* La2O2Se (space group P-3m1), at 600 K: DFT-r2SCAN lattice component of thermal conductivity (κl) 4.7 W/m·K, lattice thermal conductivity κl in the absence of isotopic disorder 4.7 W/m·K, lattice thermal conductivity at a grain size of 100 nm 3.5 W/m·K, phononic thermal diffusivity 2.4 mm²/s, isochoric volumetric heat capacity 1.93 MJ/(m³ K), heat-capacity-weighted anharmonic phonon linewidth as a percentage of frequency 4.0
* 4H-S2Sn, calculated at 300 K: r2SCAN+rVV10 lattice component of thermal conductivity (κl) 11 W/m·K, lattice thermal conductivity κl in the absence of isotopic disorder 11 W/m·K, lattice thermal conductivity at a grain size of 100 nm 6.5 W/m·K, phononic thermal diffusivity 6.9 mm²/s, isochoric volumetric heat capacity 1.63 MJ/(m³ K), heat-capacity-weighted anharmonic phonon linewidth as a percentage of frequency 1.8; vs lab value: S2Sn (P-3m1): thermal conductivity 3.45 W/(m K) (nanostructure, 16 nm, in the basal plane, 295 K, microfabricated thermoelectric measurement platform)
* Ca2NiN2 (space group I4/mmm), at 600 K: DFT-r2SCAN lattice thermal conductivity along the a axis 5.8 W/m·K, lattice contribution to the b-axis thermal conductivity 5.8 W/m·K, c-axis phonon thermal conductivity kph 8.5 W/m·K
* Pt2Te3 (space group R-3m), calculated at 600 K: r2SCAN+rVV10 (remark: metallic, and in good metals electrons carry most of the heat; by r2SCAN, their part is 27 W/(m K) at 300 K; the lattice part leaves out scattering by electrons, so may be too high) lattice component of thermal conductivity (κl) 4.8 W/m·K, lattice thermal conductivity κl in the absence of isotopic disorder 4.9 W/m·K, lattice thermal conductivity at a grain size of 100 nm 3.7 W/m·K, phononic thermal diffusivity 2.8 mm²/s, isochoric volumetric heat capacity 1.71 MJ/(m³ K), heat-capacity-weighted anharmonic phonon linewidth as a percentage of frequency 1.3
* Ba3Bi2FeO9 (space group P-3m1), calculated at 300 K: r2SCAN+U (remark: metallic, and in good metals electrons carry most of the heat; the lattice part leaves out scattering by electrons, so may be too high) lattice component of thermal conductivity (κl) 2.3 W/m·K, lattice thermal conductivity κl in the absence of isotopic disorder 2.3 W/m·K, lattice thermal conductivity at a grain size of 100 nm 2.1 W/m·K, phononic thermal diffusivity 0.95 mm²/s, isochoric volumetric heat capacity 2.44 MJ/(m³ K), heat-capacity-weighted anharmonic phonon linewidth as a percentage of frequency 5.5
* La3BeScS7 (space group P63), at 300 K: DFT-r2SCAN lattice thermal conductivity along the a axis 1.8 W/m·K, lattice contribution to the b-axis thermal conductivity 1.8 W/m·K, c-axis phonon thermal conductivity kph 3.1 W/m·K
* Ba2MgReN4 (space group P21/m), at 600 K: DFT-r2SCAN (remark: metallic, and in good metals electrons carry most of the heat; the lattice part leaves out scattering by electrons, so may be too high) lattice thermal conductivity along the a axis 2.0 W/m·K, lattice contribution to the b-axis thermal conductivity 2.7 W/m·K, c-axis phonon thermal conductivity kph 2.3 W/m·K
* ordered Mg0.75Hg0.25S (space group P-43m), calculated at 300 K: DFT-r2SCAN lattice component of thermal conductivity (κl) 5.4 W/m·K, lattice thermal conductivity κl in the absence of isotopic disorder 5.5 W/m·K, lattice thermal conductivity at a grain size of 100 nm 3.8 W/m·K, phononic thermal diffusivity 3.4 mm²/s, isochoric volumetric heat capacity 1.58 MJ/(m³ K), heat-capacity-weighted anharmonic phonon linewidth as a percentage of frequency 1.6
* Ruddlesden-Popper Mn2O7Sr3, calculated at 300 K: r2SCAN+U lattice thermal conductivity along the a axis 10 W/m·K, lattice contribution to the b-axis thermal conductivity 10 W/m·K, c-axis phonon thermal conductivity kph 5.0 W/m·K
* Zr2TeS3 (space group C2/m), at 600 K: r2SCAN+rVV10 lattice component of thermal conductivity (κl) 2.6 W/m·K, lattice thermal conductivity κl in the absence of isotopic disorder 2.6 W/m·K, lattice thermal conductivity at a grain size of 100 nm 1.9 W/m·K, phononic thermal diffusivity 1.6 mm²/s, isochoric volumetric heat capacity 1.59 MJ/(m³ K), heat-capacity-weighted anharmonic phonon linewidth as a percentage of frequency 5.7
* Au2BaGeS4 (space group I222), calculated at 300 K: r2SCAN+rVV10 lattice component of thermal conductivity (κl) 1.4 W/m·K, lattice thermal conductivity κl in the absence of isotopic disorder 1.4 W/m·K, lattice thermal conductivity at a grain size of 100 nm 1.1 W/m·K, phononic thermal diffusivity 0.93 mm²/s, isochoric volumetric heat capacity 1.54 MJ/(m³ K), heat-capacity-weighted anharmonic phonon linewidth as a percentage of frequency 3.3
* GaMoO6Sn (space group P42nm), calculated at 600 K: r2SCAN+U lattice thermal conductivity along the a axis 6.5 W/m·K, lattice contribution to the b-axis thermal conductivity 6.5 W/m·K, c-axis phonon thermal conductivity kph 7.5 W/m·K
* ordered MgTe0.8S0.2 (space group P3m1), calculated at 300 K: r2SCAN+rVV10 lattice component of thermal conductivity (κl) 5.8 W/m·K, lattice thermal conductivity κl in the absence of isotopic disorder 6.0 W/m·K, lattice thermal conductivity at a grain size of 100 nm 3.3 W/m·K, phononic thermal diffusivity 4.7 mm²/s, isochoric volumetric heat capacity 1.24 MJ/(m³ K), heat-capacity-weighted anharmonic phonon linewidth as a percentage of frequency 1.3
* OsSbTe (space group P21/c), at 300 K: DFT-r2SCAN lattice thermal conductivity along the a axis 21 W/m·K, lattice contribution to the b-axis thermal conductivity 20 W/m·K, c-axis phonon thermal conductivity kph 21 W/m·K
* CdSb2 (space group I4122), at 300 K: r2SCAN+rVV10 lattice component of thermal conductivity (κl) 1.7 W/m·K, lattice thermal conductivity κl in the absence of isotopic disorder 1.8 W/m·K, lattice thermal conductivity at a grain size of 100 nm 1.1 W/m·K, phononic thermal diffusivity 1.4 mm²/s, isochoric volumetric heat capacity 1.28 MJ/(m³ K), heat-capacity-weighted anharmonic phonon linewidth as a percentage of frequency 3.1
* Cr2O5 (space group Pmmn), at 300 K: r2SCAN+U+rVV10 lattice component of thermal conductivity (κl) 5.9 W/m·K, lattice thermal conductivity κl in the absence of isotopic disorder 6.0 W/m·K, lattice thermal conductivity at a grain size of 100 nm 4.4 W/m·K, phononic thermal diffusivity 2.6 mm²/s, isochoric volumetric heat capacity 2.28 MJ/(m³ K), heat-capacity-weighted anharmonic phonon linewidth as a percentage of frequency 1.9
* Ca3Ga2P4 (space group Pnnm), calculated at 300 K: DFT-r2SCAN lattice thermal conductivity along the a axis 2.4 W/m·K, lattice contribution to the b-axis thermal conductivity 2.6 W/m·K, c-axis phonon thermal conductivity kph 5.8 W/m·K
* CrFeMgO4 (space group Imma), calculated at 600 K: r2SCAN+U lattice thermal conductivity along the a axis 13 W/m·K, lattice contribution to the b-axis thermal conductivity 15 W/m·K, c-axis phonon thermal conductivity kph 13 W/m·K
* Ge4Te3Se (space group R3m), at 300 K: r2SCAN+rVV10 lattice component of thermal conductivity (κl) 2.3 W/m·K, lattice thermal conductivity κl in the absence of isotopic disorder 2.4 W/m·K, lattice thermal conductivity at a grain size of 100 nm 2.0 W/m·K, phononic thermal diffusivity 1.5 mm²/s, isochoric volumetric heat capacity 1.53 MJ/(m³ K), heat-capacity-weighted anharmonic phonon linewidth as a percentage of frequency 2.0
* Cd2K2OSe2 (space group C2/m), calculated at 300 K: r2SCAN+rVV10 lattice component of thermal conductivity (κl) 1.2 W/m·K, lattice thermal conductivity κl in the absence of isotopic disorder 1.3 W/m·K, lattice thermal conductivity at a grain size of 100 nm 0.96 W/m·K, phononic thermal diffusivity 0.79 mm²/s, isochoric volumetric heat capacity 1.59 MJ/(m³ K), heat-capacity-weighted anharmonic phonon linewidth as a percentage of frequency 5.4
* P4SiSr3 (space group Pnma), calculated at 300 K: DFT-r2SCAN lattice component of thermal conductivity (κl) 1.8 W/m·K, lattice thermal conductivity κl in the absence of isotopic disorder 1.8 W/m·K, lattice thermal conductivity at a grain size of 100 nm 1.3 W/m·K, phononic thermal diffusivity 1.2 mm²/s, isochoric volumetric heat capacity 1.53 MJ/(m³ K), heat-capacity-weighted anharmonic phonon linewidth as a percentage of frequency 1.9
* Ge3Mn2O8 (space group C2/m), calculated at 600 K: r2SCAN+U lattice component of thermal conductivity (κl) 5.3 W/m·K, lattice thermal conductivity κl in the absence of isotopic disorder 5.4 W/m·K, lattice thermal conductivity at a grain size of 100 nm 4.1 W/m·K, phononic thermal diffusivity 1.5 mm²/s, isochoric volumetric heat capacity 3.53 MJ/(m³ K), heat-capacity-weighted anharmonic phonon linewidth as a percentage of frequency 3.8
* CaFS2Sn (space group P4/nmm), calculated at 300 K: r2SCAN+rVV10 (remark: metallic, and in good metals electrons carry most of the heat; the lattice part leaves out scattering by electrons, so may be too high) lattice thermal conductivity along the a axis 6.0 W/m·K, lattice contribution to the b-axis thermal conductivity 6.0 W/m·K, c-axis phonon thermal conductivity kph 0.92 W/m·K
* Ga3Ge2NbO14Sr3 (space group P321), calculated at 300 K: DFT-r2SCAN lattice thermal conductivity along the a axis 1.6 W/m·K, lattice contribution to the b-axis thermal conductivity 1.6 W/m·K, c-axis phonon thermal conductivity kph 2.3 W/m·K
* O7Si2VZr (space group C2), calculated at 300 K: r2SCAN+U lattice thermal conductivity along the a axis 7.4 W/m·K, lattice contribution to the b-axis thermal conductivity 7.3 W/m·K, c-axis phonon thermal conductivity kph 7.7 W/m·K
* Ba2O6PrSb (space group R-3), calculated at 300 K: DFT-r2SCAN lattice thermal conductivity along the a axis 1.3 W/m·K, lattice contribution to the b-axis thermal conductivity 1.3 W/m·K, c-axis phonon thermal conductivity kph 1.3 W/m·K
* groatite (CaH2Mn2NaO12P3), calculated at 600 K: r2SCAN+U lattice thermal conductivity along the a axis 1.6 W/m·K, lattice contribution to the b-axis thermal conductivity 1.6 W/m·K, c-axis phonon thermal conductivity kph 1.6 W/m·K
* Mn2S4Ti (space group Imma), calculated at 300 K: DFT-r2SCAN (remark: metallic, and in good metals electrons carry most of the heat; the lattice part leaves out scattering by electrons, so may be too high) lattice component of thermal conductivity (κl) 2.9 W/m·K, lattice thermal conductivity κl in the absence of isotopic disorder 2.9 W/m·K, lattice thermal conductivity at a grain size of 100 nm 1.9 W/m·K, phononic thermal diffusivity 1.5 mm²/s, isochoric volumetric heat capacity 1.95 MJ/(m³ K), heat-capacity-weighted anharmonic phonon linewidth as a percentage of frequency 4.6
* MgSb4Te7 (space group P-3m1), calculated at 300 K: r2SCAN+rVV10 lattice thermal conductivity along the a axis 1.7 W/m·K, lattice contribution to the b-axis thermal conductivity 1.7 W/m·K
* D8₈ Mn5Si3, calculated at 300 K: DFT-r2SCAN (remark: metallic, and in good metals electrons carry most of the heat; the lattice part leaves out scattering by electrons, so may be too high) lattice thermal conductivity along the a axis 7.0 W/m·K, lattice contribution to the b-axis thermal conductivity 7.0 W/m·K, c-axis phonon thermal conductivity kph 12 W/m·K; vs lab value: thermal conductivity 6.69 W/(m K) (293 K)
* AsCa2MgSb (space group Cmc21), calculated at 600 K: r2SCAN+rVV10 lattice component of thermal conductivity (κl) 1.5 W/m·K, lattice thermal conductivity κl in the absence of isotopic disorder 1.5 W/m·K, lattice thermal conductivity at a grain size of 100 nm 1.2 W/m·K, phononic thermal diffusivity 1.0 mm²/s, isochoric volumetric heat capacity 1.48 MJ/(m³ K), heat-capacity-weighted anharmonic phonon linewidth as a percentage of frequency 2.9
* Ba2O10Ru3 (space group C2/m), calculated at 600 K: DFT-r2SCAN lattice thermal conductivity along the a axis 1.2 W/m·K, lattice contribution to the b-axis thermal conductivity 1.0 W/m·K, c-axis phonon thermal conductivity kph 1.0 W/m·K